Computed values

compound  symmetry  system  experiment  method  remark  result
TaPd2(001) surface  I4/mmm, tetragonal  4.2 Å slab  -  PBEsol+DMFT  -  γel 7.098 mJ/(mol K²)
Ag5BiSe6  C2/m, monoclinic  -  -  r2SCAN  -  convex hull distance ΔE_hull 45 meV per atom; cohesive energy 2.79 eV atom⁻¹; DOS at the Fermi level 0.43 per eV per atom; γ_bare 12.2 mJ/(mol K²); ρ_calc 7.44 g cm⁻³; formation energy with SOC -0.116 eV atom⁻¹
Ni4SeO3  I-42m, tetragonal  -  -  PBEsol+DMFT  -  γel 60.544 mJ/(mol K²)
MgHgS2  P-4m2  -  -  r2SCAN  -  heat capacity Cv at 50 K 30.4 J/(mol K); heat capacity Cv at 100 K 54.8 J/(mol K); heat capacity Cv at 200 K 81.6 J/(mol K); heat capacity Cv at 298 K 90.8 J/(mol K); heat capacity Cv at 600 K 97.2 J/(mol K); heat capacity Cv at 1000 K 98.8 J/(mol K)
SrCu3Al5  Cmcm  -  -  r2SCAN  -  convex hull distance ΔE_hull 50 meV per atom; cohesive energy 3.78 eV atom⁻¹; DOS at the Fermi level 0.30 per eV per atom; γ_bare 6.48 mJ/(mol K²); ρ_calc 4.32 g cm⁻³
ε-tricobalt nitride (Co3N)  -  -  -  r2SCAN  -  heat capacity Cv at 50 K 13.6 J/(mol K); heat capacity Cv at 100 K 42.8 J/(mol K); heat capacity Cv at 200 K 70.8 J/(mol K); heat capacity Cv at 298 K 83.2 J/(mol K); heat capacity Cv at 600 K 94.8 J/(mol K); heat capacity Cv at 1000 K 98.0 J/(mol K)
Ti4SbPN2  P-6m2, hexagonal  -  -  r2SCAN  -  convex hull distance ΔE_hull 137 meV per atom; cohesive energy 5.62 eV atom⁻¹; DOS at the Fermi level 0.64 per eV per atom; γ_bare 12.16 mJ/(mol K²); ρ_calc 5.81 g cm⁻³; formation energy with SOC -1.341 eV atom⁻¹
Ti8ON3  C2/m, monoclinic  -  -  r2SCAN  -  convex hull distance ΔE_hull 20 meV per atom; cohesive energy 6.13 eV atom⁻¹; DOS at the Fermi level 0.86 per eV per atom; γ_bare 24.5 mJ/(mol K²); ρ_calc 4.97 g cm⁻³
MgAg2SnS4  I-4  -  -  PBEsol  -  minimum optical phonon frequency ω_min at the Γ point (imaginary modes negative) 31.11 cm^-1; mean linear expansion coefficient α at 300 K 3.031 10⁻⁶/K; Grüneisen coefficient at a temperature of 300 K 0.338; constant-pressure heat capacity (Cp) at 300 K 182.88 J/(mol K); S(298.15 K) 282.72 J/(mol K)
ScPtAl5  P4/mmm, tetragonal  -  -  r2SCAN  -  convex hull distance ΔE_hull 37 meV per atom; cohesive energy 4.63 eV atom⁻¹; DOS at the Fermi level 0.29 per eV per atom; γ_bare 4.83 mJ/(mol K²); ρ_calc 5.18 g cm⁻³; formation energy with SOC -0.671 eV atom⁻¹
MgTeO4  P2_1/c, monoclinic  -  -  r2SCAN  -  heat capacity Cv at 50 K 8.4 J/(mol K); heat capacity Cv at 100 K 34.8 J/(mol K); heat capacity Cv at 200 K 79.8 J/(mol K); heat capacity Cv at 298 K 106.8 J/(mol K); heat capacity Cv at 600 K 135.6 J/(mol K); heat capacity Cv at 1000 K 144.6 J/(mol K)
Sc6FeSe2  P-62m, hexagonal  -  -  PBEsol+DMFT  -  γel 22.014 mJ/(mol K²)
Tb3Ge2ReO12  C2/c, monoclinic  element: Ge  -  r2SCAN, harmonic  -  edge wavenumber ratio ν_high/ν_low for the first gap in the r2SCAN lattice vibration spectrum (1 in the absence of a gap) 1.14; E_ZPE (r2SCAN) 71.1 meV per atom; DFT (r2SCAN) vibrational entropy at T = 298 K 347 J/(mol K); germanium phonon band centre ωav (r2SCAN) 296 cm^-1; mean force constant of Ge (r2SCAN) 534 N/m; one-dimensional root-mean-square displacement of germanium at 0 K from r2SCAN 0.0337 Å
TiMo4Al  C2/m, monoclinic  -  -  PBEsol+DMFT  -  γel 13.236 mJ/(mol K²)
Ba12Au6N  R-3, rhombohedral  -  -  r2SCAN  -  convex hull distance ΔE_hull 23 meV per atom; cohesive energy 3.21 eV atom⁻¹; DOS at the Fermi level 0.66 per eV per atom; γ_bare 29.6 mJ/(mol K²); ρ_calc 6.05 g cm⁻³; formation energy with SOC -0.593 eV atom⁻¹
HgAs2S4  C2  -  -  r2SCAN+rVV10, harmonic  relaxed again to a volume 9% smaller than its try's  edge wavenumber ratio ν_high/ν_low for the first gap in the r2SCAN lattice vibration spectrum (1 in the absence of a gap) 1.2; E_ZPE (r2SCAN) 35.3 meV per atom; DFT (r2SCAN) vibrational entropy at T = 298 K 247.1 J/(mol K)
WFe5Ir6  Immm, orthorhombic  -  -  r2SCAN  -  convex hull distance ΔE_hull 61 meV per atom; cohesive energy 6.35 eV atom⁻¹; DOS at the Fermi level 0.61 per eV per atom; γ_bare 17.3 mJ/(mol K²); ρ_calc 16.46 g cm⁻³; formation energy with SOC -0.177 eV atom⁻¹
Sr4BiPO  I4mm  -  -  r2SCAN+rVV10  -  heat capacity Cv at 50 K 73.5 J/(mol K); heat capacity Cv at 100 K 122.5 J/(mol K); heat capacity Cv at 200 K 155.4 J/(mol K); heat capacity Cv at 298 K 165.2 J/(mol K); heat capacity Cv at 600 K 172.2 J/(mol K); heat capacity Cv at 1000 K 173.6 J/(mol K)
CaZn3  Pnma  -  -  r2SCAN  -  convex hull distance ΔE_hull 25 meV per atom; cohesive energy 1.89 eV atom⁻¹; DOS at the Fermi level 0.42 per eV per atom; γ_bare 3.92 mJ/(mol K²); ρ_calc 5.22 g cm⁻³
NbFeIrAl  F-43m, cubic  -  -  PBEsol+DMFT  -  γel 42.00 mJ/(mol K²)
L21 VNi2Al  -  -  Sommerfeld coefficient 14.168 mJ/(mol K²) (Heusler)  PBEsol+DMFT  -  γel 11.380 mJ/(mol K²)
Hf4TiC5  I4/m, tetragonal  -  -  PBEsol+DMFT at 600 K with a fixed double counting  -  share of the density of states projected onto magnetic ions at the poorer gap edge in dynamical mean-field theory (0 if there is no gap or a wide band sets it) 0.00 %; electronic heat capacity coefficient by DMFT 3.24 mJ/(mol K²)
Ba3Ga3Si2  Cmcm, orthorhombic  -  -  r2SCAN  -  convex hull distance ΔE_hull 51 meV per atom; cohesive energy 3.52 eV atom⁻¹; DOS at the Fermi level 0.29 per eV per atom; γ_bare 5.52 mJ/(mol K²); ρ_calc 4.91 g cm⁻³
orthorhombic perovskite lanthanum gallium oxide (LaGaO3)  -  -  linear thermal expansion coefficient 10.3 10⁻⁶/K, bulk modulus 165 GPa (second-order Birch-Murnaghan fit to published V-P data)  first-order quasi-harmonic phonons in HSE06 (with r2SCAN's k-mesh correction)  -  HSE06 direction-averaged linear CTE at 300 K 7.4 10⁻⁶/K; mean αL (HSE06, 300–1000 K) 8.8 10⁻⁶/K; thermodynamic Grüneisen parameter at 300 K calculated with the HSE06 hybrid functional 1.35; HSE06-calculated thermal pressure slope αV·KT at 300 K 3.84 MPa/K; HSE06-calculated bulk modulus in the Reuss approximation at T = 300 K 169.6 GPa; isobaric molar heat capacity at 300 K using the HSE06 hybrid functional 102.5 J/(mol K)
Y5Ir2In4  Pbam, orthorhombic  -  -  r2SCAN  -  convex hull distance ΔE_hull 0.0 meV per atom; cohesive energy 4.82 eV atom⁻¹; DOS at the Fermi level 0.53 per eV per atom; γ_bare 13.6 mJ/(mol K²); ρ_calc 8.05 g cm⁻³; formation energy with SOC -0.776 eV atom⁻¹
triclinic La2W2O9  -  -  -  first-order quasi-harmonic phonons in HSE06 (with r2SCAN's k-mesh correction)  -  HSE06-calculated bulk modulus in the Reuss approximation at T = 300 K 89.4 GPa; mean αL (HSE06, 300–1000 K) 7.5 10⁻⁶/K; HSE06 direction-averaged linear CTE at 300 K 6.6 10⁻⁶/K; thermodynamic Grüneisen parameter at 300 K calculated with the HSE06 hybrid functional 0.77; isobaric molar heat capacity at 300 K using the HSE06 hybrid functional 247 J/(mol K); HSE06-calculated thermal pressure slope αV·KT at 300 K 1.78 MPa/K
Sc2NiB6  Pbam, orthorhombic  -  -  r2SCAN  -  convex hull distance ΔE_hull 0.0 meV per atom; cohesive energy 6.25 eV atom⁻¹; DOS at the Fermi level 0.33 per eV per atom; γ_bare 7.02 mJ/(mol K²); ρ_calc 4.30 g cm⁻³
PdHg  P2_13, cubic  -  -  r2SCAN, harmonic  -  edge wavenumber ratio ν_high/ν_low for the first gap in the r2SCAN lattice vibration spectrum (1 in the absence of a gap) 1.11; E_ZPE (r2SCAN) 17.3 meV per atom; DFT (r2SCAN) vibrational entropy at T = 298 K 97.0 J/(mol K)
ordered Mg0.75Cd0.25Se  P-43m, cubic  -  -  PET-OMAD-S (machine-learned potential)  -  mean linear expansion coefficient α at 300 K 3.465 10⁻⁶/K; Grüneisen coefficient at a temperature of 300 K 0.336; constant-pressure heat capacity (Cp) at 300 K 46.72 J/(mol K); S(298.15 K) 73.66 J/(mol K)
TiCoRhCu  F-43m, cubic  -  -  PBEsol+DMFT  -  γel 13.372 mJ/(mol K²)
K2C2O4·H2O  C2/c, monoclinic  -  -  r2SCAN  -  heat capacity Cv at 50 K 51 J/(mol K); heat capacity Cv at 100 K 99 J/(mol K); heat capacity Cv at 200 K 141 J/(mol K); heat capacity Cv at 298 K 167 J/(mol K); heat capacity Cv at 600 K 213 J/(mol K); heat capacity Cv at 1000 K 240 J/(mol K)
La2Cu2O2SeS  P4mm  -  -  r2SCAN  -  heat capacity Cv at 50 K 64.0 J/(mol K); heat capacity Cv at 100 K 117.6 J/(mol K); heat capacity Cv at 200 K 164.8 J/(mol K); heat capacity Cv at 298 K 180.8 J/(mol K); heat capacity Cv at 600 K 194.4 J/(mol K); heat capacity Cv at 1000 K 197.6 J/(mol K)